Calculated properties

Ni5Hg (Cmmm) by r²SCAN (remark: doubtful) -> average volume per atom 12 A^3/atom
BaSrPd4Si2 (P-6m2) by r²SCAN -> average volume per atom 22 A^3/atom
CH3F2NOS (P-1), at 0.5 GPa by r2SCAN+D3(BJ)-ATM -> average volume per atom 11 A^3/atom
CS2 (carbon disulfide) (Pa-3) by HSE06+D3 -> average volume per atom 31 A^3/atom
C12H12Cu2N2O10 (P-1) by r2SCAN+rVV10 -> average volume per atom 9 A^3/atom; vs lab value: volume 9.45 Å³/atom (293 K, diffraction)
Cu3VO4 (copper(I) vanadate) (I-42m) by r²SCAN -> average volume per atom 12 A^3/atom
Sr2ZnO3 (Pnma), -1% biaxial strain in the (100) plane by r²SCAN -> average volume per atom 14 A^3/atom
Bi3PtO7 (C2221) by r²SCAN -> average volume per atom 14 A^3/atom
Tl2H2I3Br (Fmm2), +1% biaxial strain in the (001) plane by HSE06 -> average volume per atom 35 A^3/atom
chalcopyrite silver indium telluride by r²SCAN -> average volume per atom 34 A^3/atom; vs lab value: volume 33.02 Å³/atom (diffraction)
MgPd2Sb2 (Pmmn) by r²SCAN -> average volume per atom 20 A^3/atom
Ag2In3Ga9 (Immm) by r²SCAN -> average volume per atom 20 A^3/atom